Simulation summary

[r2SCAN] ordered In0.5Al2.5N2P in R3: calculated direct gap E_g,dir = 2.276 eV
[HSE06] cubic Cs2NaAlF6 in Fm-3m, -1% biaxial strain in the (001) plane: calculated direct gap E_g,dir = 9.074 eV, strain energy per atom = 0.316 meV atom⁻¹, direction-averaged in-plane stress σ_ip (positive for tension) = -0.314 GPa
[HISS+SOC] Mg5S4Te in R3m: calculated direct gap E_g,dir = 2.176 eV, orientationally averaged effective hole mass (harmonic average) = 0.416 m_0
[LDA] SnHfSiGeO7 in P1, under uniaxial strain of -2.4% in the [001] direction: calculated direct gap E_g,dir = 3.028 eV
[HSE06+D3] C16H10ZnN4O2 in P-1, -2.4% uniaxial strain along [100]: calculated direct gap E_g,dir = 3.470 eV, strain energy per atom = 0.308 meV atom⁻¹, applied uniaxial stress (σ > 0 for tension) = -0.161 GPa
[LDA] ordered Ba0.5Sr0.5TiO3 in P4/mmm, ε_biax = +1.6% in the (001) plane, all other strains zero: calculated direct gap E_g,dir = 1.879 eV; vs experimental value: Ba0.5Sr0.5TiO3 (alloy, Pm-3m): smallest direct gap = 3.96 eV (film, optical transmittance)
[r2SCAN0+SOC] ZnS in Cmcm: calculated direct gap E_g,dir = 4.291 eV; vs experimental value: ZnS (β, F-43m): band gap = 3.6 eV (0 K)
[GLLB-SC] Li2SnO3 in Cmmm, under uniaxial strain of +1.2% in the [100] direction: calculated direct gap E_g,dir = 5.226 eV
[r2SCAN0] Sn2GeSi in P-4m2, at 8 GPa: calculated direct gap E_g,dir = 1.610 eV
[HISS] Ag3NbSe3Te in R3m: calculated direct gap E_g,dir = 2.700 eV
[HSE06] ordered CsMg0.5Cd0.5AgS2 in C222: calculated direct gap E_g,dir = 3.276 eV, median energy of optical transitions = 7.055 eV
[HSE06] La4Se3O4 in Amm2, ε_biax = -2.4% in the (010) plane: calculated direct gap E_g,dir = 1.838 eV; vs experimental value: unstrained La4Se3O4 (Amm2): band gap = 1.89 eV (diffuse reflectance)
[DD-r2SCANH] Mg2Zn3CdSe2Te4 in C2: calculated direct gap E_g,dir = 2.475 eV
[N12-SX] CuCdI3 in C2/m: calculated direct gap E_g,dir = 2.376 eV
[DD-RSH-CAM] InAl3PAs3 in Pmm2, -1.6% uniaxial strain along [001]: calculated direct gap E_g,dir = 1.996 eV
[PBEsol] Sr2TeH2 in I4/mmm: calculated direct gap E_g,dir = 1.747 eV